First-principles data

With r²SCAN, we obtain for Nb$_2$RuPtSn$_2$ in I-42d a volume of 19.9 Å³/atom.

With CHGNet 0.3.0 (machine-learned potential), we obtain for Co5Pd in P-3m1 (at 5 GPa) a lowest optical phonon at the zone centre (negative if imaginary) of 26.01 cm⁻¹.

With r²SCAN, we obtain for Sc$_5$RhIn$_4$ in P4/mmm a bulk modulus of 80 GPa.

With PET-MAD-S 1.6 (machine-learned potential), we obtain for rocksalt TiC (+1.5% strain applied along the [001] axis) an energy relative to the unstrained cell of 3.047 meV/atom and a uniaxial stress, positive in tension of 6.259 GPa.

With r²SCAN, we obtain for CaMgIrGe$_2$ in I-4m2 a states at the Fermi level per eV per atom of its element (Ca 3d) of 0.48, a states at the Fermi level per eV per atom of its element (Ir 5d) of 1.00, a states at the Fermi level per eV per atom of its element (Ge 4s) of 0.045 and a states at the Fermi level per eV per atom of its element (Ge 4p) of 0.52.

With r²SCAN+rVV10, we obtain for Sb$_8$Se$_3$ in R-3m a shear modulus of 24.2 GPa, a Young's modulus of 59.9 GPa, a Poisson ratio of 0.24, a density of 6.25 g/cm³, a hydrostatic bulk modulus of 33.1 GPa and a universal anisotropy index of 2.8.

In experiments on Bi2CuO4 (kusachiite, P4/ncc), the density is 8.64 g/cm³ (X-ray density). Calculations on Bi2CuO4 in I4/mmm with r²SCAN yield an energy above hull of 115 meV/atom, a cohesive energy of 3.88 eV/atom, a density of 9.44 g/cm³ and a formation energy with spin-orbit coupling of -0.905 eV/atom.

Calculations on Sc4Ti2In3N3 in C2/c with r²SCAN yield a formation energy of -1.30 eV/atom.

Calculations on marcasite-type RuTe2 in Pnnm with r²SCAN yield a rms displacement along one axis (Ru, 0 K) of 3.1 pm, a rms displacement along one axis (Ru, 300 K) of 5.7 pm, a rms displacement along one axis (Te, 0 K) of 3.1 pm and a rms displacement along one axis (Te, 300 K) of 6.2 pm.

Calculations on NiSnF$_4$ in C2 with r²SCAN+U+rVV10 yield an energy above hull of 47 meV/atom, a density of 5.10 g/cm³ and a formation energy with spin-orbit coupling of -2.307 eV/atom.

With HSE06, we obtain for W$_3$Te$_4$ in P6$_3$/m a lowest optical phonon at the zone centre (negative if imaginary) of 52.26 cm⁻¹.

With r²SCAN shifted to the HSE06 gap, we obtain for BaCa$_2$ZnO$_4$ in Cmcm a refractive index at long wavelengths of 1.89, an electronic permittivity of 3.57, a refractive index at 589 nm of 1.92, a birefringence at long wavelengths of 0.027, a birefringence at 589 nm of 0.029 and a Abbe number of 37.

Calculations on BaMg$_2$Zn$_6$ in Immm with r²SCAN yield a quadrupole coupling size (Mg) of 3.28 MHz and a highest NQR line (Mg) of 0.881 MHz.

Calculations on CaSn2S5 in Pmmn with r²SCAN+rVV10 yield a highest phonon frequency of 427 cm-1 and a highest longitudinal phonon frequency at gamma of 427 cm-1.

Calculations on a PtAs$_2$ (110)/ScAlN$_2$ (010) [wurtzite (10-10)] stack with r²SCAN+rVV10 yield a work of separation of 1.72 J/m², a shortest distance across of 1.84 Å and an interface dipole of 2.78 eV.

With r²SCAN+rVV10, we obtain for Ta2VSe2S4 in Cm a density of 6.39 g/cm³, an energy above competing phases of 30 meV/atom and a cohesive energy of 5.46 eV/atom.

With r²SCAN+rVV10, we obtain for Ba$_3$TeSe$_2$ in P-3m1 (at T = 600 K) a lattice thermal conductivity within one 100 nm grain (a) of 1.9 W/(m K), a lattice thermal conductivity within one 100 nm grain (b) of 1.9 W/(m K) and a lattice thermal conductivity within one 100 nm grain (c) of 2.0 W/(m K).

With r²SCAN+rVV10, we obtain for CsK$_2$Sb in Fm-3m (at T = 300 K) a lattice thermal conductivity of 0.54 W/(m K), an isotopically pure lattice thermal conductivity of 0.54 W/(m K), a lattice thermal conductivity in 100 nm grains of 0.45 W/(m K), a lattice thermal diffusivity of 0.51 mm²/s, an isochoric heat capacity of 1.05 MJ/(m³ K) and a heat capacity weighted anharmonic linewidth percent of frequency of 7.2.

Calculations on a lithium-on-cadmium substitution (Li_Cd) in monoclinic CdSO4·H2O in No. 14 with HSE06 (remark: further charges may be stable) yield a transition level above valence band (0/-1) of 0.67 eV and a transition level below conduction band (0/-1) of 4.96 eV.

Measurements on SiO2 (P3121) find a volume of 12.56 Å³/atom (diffraction). With r²SCAN, we obtain for zeolite SSZ-24 (SiO$_2$) in P6/mcc a volume of 19.6 Å³/atom.

Calculations on BaMgGe in P4/nmm with r²SCAN yield a rms displacement at 298 K (Ba, c) of 0.113 Å, a rms displacement at 298 K (Ba, perpendicular to c) of 0.108 Å, a rms displacement at 298 K (Mg, c) of 0.108 Å, a rms displacement at 298 K (Mg, perpendicular to c) of 0.105 Å, a rms displacement at 298 K (Ge, c) of 0.105 Å and a rms displacement at 298 K (Ge, perpendicular to c) of 0.095 Å.

Calculations on Li7OF5 in Cmcm with r²SCAN yield a volume of 8.1 Å³/atom.

With r²SCAN+D3(BJ)-ATM, we obtain for Sc$_{\mathrm{Ti}}$ in TiGa$_6$ in P6$_3$/mmc (site fraction 1/6) (remark: doubtful: it includes the strain energy of another functional's geometry) a substitution energy of -0.39 eV.

Calculations on In$_2$LuAlSe$_5$S in P1 with GGA-PBEsol yield a computed band gap of 0.90 eV.

Calculations on V$_4$SiAs$_2$ in I4/mcm with r²SCAN yield an elastic constant (C11) of 209 GPa, an elastic constant (C12) of 70.7 GPa, an elastic constant (C13) of 35.6 GPa, an elastic constant (C33) of 294 GPa, an elastic constant (C44) of 90.1 GPa and an elastic constant (C66) of 99.3 GPa.

Calculations on BaMoFeP2 in I-4m2 with r²SCAN yield a field gradient Vzz (Ba) of -11.2 ×10²¹ V/m², a field gradient's asymmetry (Ba) of 0.00, a quadrupole coupling size (Ba) of 64.0 MHz, a highest NQR line (Ba) of 32.0 MHz, a field gradient Vzz (Mo) of 0.64 ×10²¹ V/m² and a field gradient's asymmetry (Mo) of 0.00.

Calculations on GdCd$_2$ in P6/mmm with r²SCAN (remark: metallic, and in good metals electrons carry most of the heat) yield a bulk over shear modulus of 1.88, a longitudinal sound speed of 3.40 km/s, a transverse sound speed of 1.89 km/s, a mean sound speed of 2.11 km/s, a Debye temperature of 216 K and a minimum lattice thermal conductivity of 0.47 W/(m K).

With r²SCAN, we obtain for WMoO6 in Amm2 a percent change of axes for 1 percent of volume (a) of 0.12, a percent change of axes for 1 percent of volume (b) of 0.42 and a percent change of axes for 1 percent of volume (c) of 0.46.

Calculations on Mn3B2 in P4/mbm with r²SCAN yield a plasma frequency of 3.49 eV, a rms Fermi velocity of 2.65 ×10⁵ m/s, a resistivity times mean free path of 12.1 ×10⁻¹⁶ Ω m², a lowest plasma frequency of 3.28 eV, a highest plasma frequency of 3.87 eV and a resistivity times mean free path along best axis of 10.3 ×10⁻¹⁶ Ω m².

With r²SCAN, we obtain for Ca$_2$Ni$_2$Si in Fdd2 a quadrupole coupling size (Ni) of 14.0 MHz, a highest NQR line (Ni) of 7.73 MHz, a field gradient Vzz (Si) of -2.34 ×10²¹ V/m² and a field gradient's asymmetry (Si) of 0.98.

With SOGGA, we obtain for Ti$_5$Pt$_3$Ni$_2$Ge$_5$ in C2 (under 5 GPa pressure) a volume of 15.7 Å³/atom.

Calculations on NaTlCd2O4 in I4/mmm with r²SCAN yield a field gradient Vzz (Cd) of -2.97 ×10²¹ V/m² and a field gradient's asymmetry (Cd) of 0.00.